Computed values

Ga5Al3N8 (R3m); r²SCAN+rVV10; computed widest gap near the Fermi level 2.595 eV; computed gap between filled and empty levels 2.595 eV
strontium dialuminate (SrAl4O7) (C2/c), Sc_Al defect (site 2 of 2), 1 out of 8; DFT-LDA; computed widest gap near the Fermi level 3.630 eV; computed gap between filled and empty levels 3.630 eV; vs expt.: SrAl4O7 (C2/c): optical gap = 5.11 eV (powder, doped with 15% Dy3+, combustion synthesis, UV absorption)
HfZr3S7Se (P3m1), neutral Se_S defect (site 3 of 7), 36-atom supercell; PBE0-1/3; computed widest gap near the Fermi level 2.477 eV; computed gap between filled and empty levels 2.477 eV
ilmenite zinc metastannate, Cd_Sn defect, 7.14% Cd-doped; HSE; computed widest gap near the Fermi level 1.909 eV; computed gap between filled and empty levels 1.309 eV; net spin moment of the cell 2 μB; largest spin moment on one atom 0.291 μB; vs expt.: undoped ZnSnO3 (R-3): optical gap = 3.7 eV (at an unstated temperature, by optical absorption)
kyanite (Al2SiO5); HSE; computed widest gap near the Fermi level 7.704 eV; computed gap between filled and empty levels 7.704 eV; vs expt.: band gap = 9.4 eV (kyanite, 300 K, normal-incidence specular reflectance)
3R-molybdenum disulfide, Se_Mo defect, 1 out of 12; rVV10; computed widest gap near the Fermi level 0.349 eV; computed gap between filled and empty levels 0.349 eV
Pb3CdSn3Te7 (P1), neutral v_Pb defect (site 2 of 3), 28-atom supercell; r²SCAN+SOC; computed widest gap near the Fermi level 0.212 eV; computed gap between filled and empty levels 0.000 eV
lutetium orthovanadate (LuVO4) (C2/c), Sn_Lu defect, 1 out of 4; HSE; computed widest gap near the Fermi level 3.100 eV; computed gap between filled and empty levels 0.000 eV; vs expt.: undoped LuVO4 (I41/amd): band gap = 3.8 eV (single crystal)
CsSrF3 (R-3c), Ba substituting for Cs, 1 in 6; r²SCAN+SOC; computed widest gap near the Fermi level 6.689 eV; computed gap between filled and empty levels 0.000 eV
Pb4Sn3Se2Te5 (Cm), Sb_Pb defect (site 4 of 4), 1 out of 12; HSE; computed widest gap near the Fermi level 0.546 eV; computed gap between filled and empty levels 0.000 eV
chalcopyrite CdGeP2 (I-42d), Pb substituting for Ge, 1 in 8; DD-RSH-CAM; computed widest gap near the Fermi level 1.282 eV; computed gap between filled and empty levels 1.282 eV; vs expt.: undoped CdGeP2 (I-42d): band gap = 1.72 eV
AgZn3InS5 (P1), Bi_S defect (site 2 of 10), 1 out of 20; HSE; computed widest gap near the Fermi level 1.074 eV; computed gap between filled and empty levels 1.074 eV; net spin moment of the cell 1 μB; largest spin moment on one atom 0.257 μB